Computed values

| crystal | symmetry | system | theory | remark | result | measured |
|---|---|---|---|---|---|---|
| tetragonal BaSe3 | No. 113 | - | HSE06 | - | calculated band gap 1.9 eV | band gap = 1.6 eV (powder, optical absorption edge) |
| ZnIn4As4S | R3m | on the lattice of ZnIn4P4S | PBEsol | - | lowest optical phonon at the zone centre (negative if imaginary) 26.72 cm⁻¹ | - |
| trigonal Mo2MgBaO8 | No. 164 | - | r²SCAN | - | bulk modulus 61 GPa | - |
| orthorhombic Ta2CrO5N | No. 31 | - | r²SCAN+U | - | sizes of spin moments (with spin-orbit coupling, Cr) 2.45 μB | - |
| Ca2RuBiO6 | C2/m | - | PBEsol | - | net magnetic moment 0.3 μB/atom | - |
| SrMn2C2 | I4/mmm | - | r²SCAN | - | bulk modulus 120 GPa | - |
| Mg2Y2Cu | Ibam | (010) surface, 13.5 Å film | HSE06 | doubtful: it includes the strain energy of another functional's geometry | surface energy 1.0 J/m2 | - |
| orthorhombic Pd2ScSi | No. 63 | - | r²SCAN | - | bulk modulus 151 GPa | - |